Computed values

Within DFT (r2SCAN), Ba3YAl8 (space group R3m) is found to have a density of states at the Fermi level of 0.41 per eV per atom.

Br vacancy in RbAuBr4 (space group P21/c) (site 4e at 0.46 0.7 0.33) was studied in r2SCAN+rVV10 with HSE06 band edges, where its unpaired electron count at charge +1 equals 0.00, its unpaired electron count at charge 0 equals 1 and its unpaired electron count at charge -1 equals 0.00.

Ta6CoRu5 (space group C2/m) was studied in DFT (r2SCAN), where its density of states at the Fermi level equals 0.54 per eV per atom.

Within hybrid DFT (HSE06), the point defect Vac_Br in La2NBr2F (space group Ibam) is found to have a charge-state transition level (+/0) referenced to the VBM of 3.20 eV and a charge-state transition level (+/0) under the CBM of 0.56 eV.

La on Ca's site in Sr2CaMoO6 (space group P21/c) (in the growth that favours it most) was studied in r2SCAN with HSE06 band edges (remark: further charges may be stable), where its formation energy at the VBM for charge state +2 equals -3.75 eV, its formation energy at the VBM for charge state +1 equals -2.93 eV and its formation energy at the VBM for charge state 0 equals 0.32 eV.

Within r2SCAN+rVV10, Bi2ZnTiO6 (space group Cm) is found to have an electron band mass of 0.50 m_0.

Within DFT (r2SCAN), V2W (space group P-3m1) is found to have a CIE 1976 lightness of 80, a CIE 1976 a* coordinate of 0.00, a color parameter b* of 1 and a CIELAB chroma C* of 1.

Within DFT (LDA), Cd2Zn4TeSSe4 (space group P1) (remark: doubtful: it includes the strain energy of another functional's geometry) is found to have a ΔHf of -0.60 eV/atom.

Within hybrid DFT (HSE06), rock-salt GaTe (space group Fm-3m) (+4.5% shear strain between [001] and [110]) is found to have a lowest zone-center optical phonon frequency (negative if imaginary) of 65.68 1/cm.

Within HSE06 + SOC, electrons in the conduction band of NbO2 (space group P2_1/c) is found to have a Seebeck coefficient at 300 K and a carrier concentration of 1e+18 cm⁻³ of -536 uV/K, a Seebeck coefficient at 300 K and a carrier concentration of 1e+19 cm⁻³ of -342 uV/K, a Seebeck coefficient at 300 K and a carrier concentration of 1e+20 cm⁻³ of -165 uV/K and a Seebeck coefficient at 300 K and a carrier concentration of 1e+21 cm⁻³ of -56 uV/K.

Co3B (space group Cmcm) was studied in DFT (r2SCAN), where its volume equals 9.2 Å3/atom. Experiment gives Co3B (Pnma) a volume of 9.54 Å³/atom (diffraction).

Within HSE06 + SOC, Ba2InSbS5 (space group Cmc21) is found to have an intrinsic charge-carrier density (ni, 900 K) of 1.4e+15 per cm³.

Within AK13, Ba2AlBiO6 (space group Fm-3m) is found to have a computed direct band gap of 0.561 eV.

Within DFT (r2SCAN), PtAsS (space group P2_13) is found to have a modulus of elasticity in shear of 44 GPa and an elastic modulus of 119 GPa.

Within r2SCAN+rVV10, CuMgIn2Te4 (space group I-42m) is found to have a ρλ along the worst axis of 45.2 ×10⁻¹⁶ Ω m².

Within DFT (r2SCAN), IrF3 (space group R-3c) is found to have an electronic dielectric constant of 4.73, an ionic part of the relative permittivity of 1.10, a refractive index of 2.18, an optical birefringence of 0.093, a reflectance R (hν < Eg) of 0.137 and an electronic polarisability of 6.40 Å³ per formula unit.

Fe3Al2Si3 (space group P-1) was studied in DFT (r2SCAN), where its shortest Fe–Si bond length equals 2.20 Å and its shortest Fe–Al bond length equals 2.38 Å.

U(HPO3)2 (space group P-3m1) was studied in r2SCAN+rVV10, where its occupation n_6d per U atom equals 1.4, its normalized first moment of the occupied U 6d projected density of states about the VBM equals -6.18 eV, its occupation n_5f per U atom equals 2.7, its normalized first moment of the occupied U 5f projected density of states about the VBM equals -1.19 eV, its occupation n_1s per H atom equals 1.0 and its normalized first moment of the occupied H 1s projected density of states about the VBM equals -6.32 eV.

SrCaIr2O6 (space group Amm2) (1 + 1 superlattice) was studied in DFT (r2SCAN), where its ΔHf equals -1.86 eV/atom.

Ca2Au3Si (space group R-3m) was studied in DFT-PBEsol, where its lowest zone-center optical phonon frequency (negative if imaginary) equals 45.86 1/cm, its phonon-limited in-plane resistivity ρab at 300 K equals 19.17 micro-ohm cm, its c-axis resistivity due to electron-phonon scattering at 300 K equals 14.03 micro-ohm cm, its total EPC strength λ equals 0.420 and its electronic mean free path at T = 300 K equals 8.388 nm.

Within r2SCAN+rVV10, a self-trapped hole (STH) in LaGaTe2 (space group P2_1/m) (remark: no self-trapped carrier was found) is found to have a trapping energy E_trap of 0.00 eV.

LiNpSn2Cl8 (space group P-1) was studied in r2SCAN+rVV10, where its magnetic polarization J equals 0.14 T.

Within DFT (r2SCAN), Cu2Ge2O5 (space group P2/m) is found to have a calculated density of 6.19 g/cc, an energy relative to competing phases of 51 meV per atom and a cohesive energy of 4.64 eV/atom.

Within r2SCAN+rVV10 and r2SCAN, AgGaTeSe (space group I2_12_12_1) is found to have a maximum longitudinal piezoelectric modulus e of 0.18 C m⁻², an unsigned hydrostatic piezo coefficient dh of 0.0 pC/N, a maximum thickness-mode electromechanical coupling coefficient k_t² of 0.4 %, a largest effective transverse piezoelectric coefficient of a clamped film of 0.30 C m⁻² and a largest energy harvesting figure of merit e31,f²/ε of 0.88 GPa.